Measured properties

| composition | unit cell volume, experimental |
|---|---|
| CsFe2S3 (Cmcm, 24 atoms per cell, powder X-ray diffraction) | 604.4 Å³, or 25.18 Å³ per atom |
| Rb2Ni2(SO4)3 (langbeinite, P213, 76 atoms per cell) | 979.1 Å³, or 12.88 Å³ per atom |
| YBa2Cu3O6 (tetragonal, P4/mmm, 12 atoms per cell, oxygen-deficient) | 175.7 Å³, or 14.64 Å³ per atom |
| YbP (NaCl type, Fm-3m, 8 atoms per cell) | 171.3 Å³, or 21.42 Å³ per atom |
| CuMn2O4 (spinel, Fd-3m, 56 atoms per cell, 298 K) | 578 Å³, or 10.32 Å³ per atom |
| In2Mo6Se6 (Tl2Mo6Se6 type, P63/m, 14 atoms per cell, single crystal, X-ray diffraction) | 303.7 Å³, or 21.69 Å³ per atom |
| C7H5Cl2N3 (P-1, Z = 2, 100 K, diffraction) | 409.7 Å³, or 12.05 Å³ per atom |
| Rb3Cu2Bi5S10 (Pnnm, Z = 2, diffraction) | 1056 Å³, or 26.41 Å³ per atom |
| MnAs (hexagonal, P63/mmc, Z = 2) | 68.21 Å³, or 17.05 Å³ per atom |
| Na2SO4 (Cmcm, Z = 4, diffraction) | 351.9 Å³, or 12.57 Å³ per atom |
| K2TiSi6O15 (P21, Z = 2, 293 K, diffraction) | 651.7 Å³, or 13.58 Å³ per atom |
| BH3NF3 (Pbca, 64 atoms per cell, diffraction) | 597.3 Å³, or 9.33 Å³ per atom |
| NaYO2 (C2/c, 32 atoms per cell, diffraction) | 435.7 Å³, or 13.62 Å³ per atom |
| PbAu2 (Fd-3m, 24 atoms per cell, diffraction) | 498.1 Å³, or 20.75 Å³ per atom |
| Sm2O3 (Ia-3, 80 atoms per cell, X-ray powder diffraction) | 1307 Å³, or 16.34 Å³ per atom |
| LiC12 (P6/mmm, Z = 1, in situ neutron powder diffraction) | 111.9 Å³, or 8.61 Å³ per atom |